DFT-r2SCAN predicts that MoMn2C in #62 has a shear modulus μ of 98 GPa and a Young's modulus of 249 GPa.
DFT-r2SCAN predicts that La3CoO in #62 has a shear modulus μ of 27 GPa and a Young's modulus of 71 GPa.
DFT-r2SCAN gives barium tellurite in #11 a shear modulus μ of 23 GPa and a Young's modulus of 60 GPa.
DFT-r2SCAN gives Cd15CrSi16N32 in P1 a shear modulus μ of 96 GPa and a Young's modulus of 246 GPa.
r2SCAN+rVV10 predicts that Cu2HgSiTe3Se in Cm has a shear modulus μ of 23.8 GPa, a Young's modulus of 63.0 GPa, a Poisson's ratio (μ) of 0.32, a density of 6.49 g/cm³, an incompressibility K of 59.2 GPa and a universal elastic anisotropy index of 0.91.
r2SCAN+U predicts that FePtO2 in #166 has a shear modulus μ of 78.4 GPa, a Young's modulus of 208 GPa, a Poisson's ratio (μ) of 0.33, a density of 10.1 g/cm³, an incompressibility K of 186 GPa and a universal elastic anisotropy index of 1.2.
DFT-r2SCAN gives HfPdSi in #62 a shear modulus μ of 101 GPa, a Young's modulus of 256 GPa, a Poisson's ratio (μ) of 0.26, a density of 10.8 g/cm³, an incompressibility K of 181 GPa and a universal elastic anisotropy index of 0.20.
DFT-r2SCAN predicts that Mn2TiGa in #225 has a shear modulus μ of 57.3 GPa, a Young's modulus of 141 GPa, a Poisson's ratio (μ) of 0.23, a density of 6.63 g/cm³, an incompressibility K of 85.9 GPa and a universal elastic anisotropy index of 1.8.
DFT-r2SCAN gives SrMnAgP in #129 a shear modulus μ of 23.9 GPa, a Young's modulus of 61.9 GPa, a Poisson's ratio (μ) of 0.29, a density of 5.30 g/cm³, an incompressibility K of 49.3 GPa and a universal elastic anisotropy index of 1.2.
DFT-r2SCAN gives Sr3AgIn3 in #12 a shear modulus μ of 15.1 GPa, a Young's modulus of 39.2 GPa, a Poisson's ratio (μ) of 0.30, a density of 5.26 g/cm³, an incompressibility K of 31.8 GPa and a universal elastic anisotropy index of 1.2.
DFT-r2SCAN predicts that La3NbO7 in #63 has a shear modulus μ of 70.2 GPa, a Young's modulus of 178 GPa, a Poisson's ratio (μ) of 0.27, a density of 6.27 g/cm³, an incompressibility K of 124 GPa and a universal elastic anisotropy index of 0.32. Experimentally, it has a Poisson's ratio of 0.267 (polycrystal, 97.3% dense, ultrasonic pulse-echo).
r2SCAN+rVV10 predicts that C9H6O7Sr in #2 has a shear modulus μ of 12.9 GPa, a Young's modulus of 33.3 GPa, a Poisson's ratio (μ) of 0.29, a density of 2.23 g/cm³, an incompressibility K of 20.3 GPa and a universal elastic anisotropy index of 7.0.
r2SCAN+rVV10 predicts that CsPdCl3 in #72 has a shear modulus μ of 7.0 GPa, a Young's modulus of 18.5 GPa, a Poisson's ratio (μ) of 0.32, a density of 3.86 g/cm³, an incompressibility K of 13.5 GPa and a universal elastic anisotropy index of 5.3.
DFT-r2SCAN predicts that Ca3Pd2Zn4 in C2/m has a shear modulus μ of 16.3 GPa, a Young's modulus of 44.4 GPa, a Poisson's ratio (μ) of 0.36, a density of 5.25 g/cm³, an incompressibility K of 48.9 GPa and a universal elastic anisotropy index of 1.2.
DFT-r2SCAN predicts that IrBi2 in #14 has a shear modulus μ of 56 GPa and a Young's modulus of 143 GPa.
DFT-r2SCAN gives Sr2Pt4Ga3Sb in #115 a shear modulus μ of 20.7 GPa, a Young's modulus of 58.2 GPa, a Poisson's ratio (μ) of 0.41, a density of 10.4 g/cm³, an incompressibility K of 104 GPa and a universal elastic anisotropy index of 4.3.
r2SCAN+rVV10 predicts that LaCoB in #129 has a shear modulus μ of 43.8 GPa, a Young's modulus of 108 GPa, a Poisson's ratio (μ) of 0.23, a density of 6.51 g/cm³, an incompressibility K of 59.1 GPa and a universal elastic anisotropy index of 2.5.
DFT-r2SCAN gives Ni3Cu2Al2 in #12 a shear modulus μ of 63.2 GPa, a Young's modulus of 169 GPa, a Poisson's ratio (μ) of 0.34, a density of 7.32 g/cm³, an incompressibility K of 171 GPa and a universal elastic anisotropy index of 3.5.
r2SCAN+U gives CrO(PO4) in #2 a shear modulus μ of 36.3 GPa, a Young's modulus of 88.2 GPa, a Poisson's ratio (μ) of 0.21, a density of 3.27 g/cm³, an incompressibility K of 39.0 GPa and a universal elastic anisotropy index of 3.1.
r2SCAN+rVV10 predicts that CuSeF in C2/m has a shear modulus μ of 13.2 GPa, a Young's modulus of 35.7 GPa, a Poisson's ratio (μ) of 0.35, a density of 5.66 g/cm³, an incompressibility K of 37.2 GPa and a universal elastic anisotropy index of 3.6.
r2SCAN+rVV10 predicts that Ag3TiS4 in #215 has a shear modulus μ of 8.1 GPa, a Young's modulus of 22.2 GPa, a Poisson's ratio (μ) of 0.37, a density of 3.90 g/cm³, an incompressibility K of 28.2 GPa and a universal elastic anisotropy index of 3.9.
DFT-PBEsol predicts that NbVN2 in #194 has a shear modulus μ of 181 GPa and a Young's modulus of 456 GPa.
DFT-r2SCAN predicts that ZrVSb in #139 has a shear modulus μ of 44.4 GPa, a Young's modulus of 118 GPa, a Poisson's ratio (μ) of 0.33, a density of 7.36 g/cm³, an incompressibility K of 116 GPa and a universal elastic anisotropy index of 1.6.
r2SCAN+rVV10 predicts that Ba2Al2As3 in #12 has a shear modulus μ of 19.8 GPa, a Young's modulus of 51.4 GPa, a Poisson's ratio (μ) of 0.30, a density of 4.75 g/cm³, an incompressibility K of 43.2 GPa and a universal elastic anisotropy index of 1.2.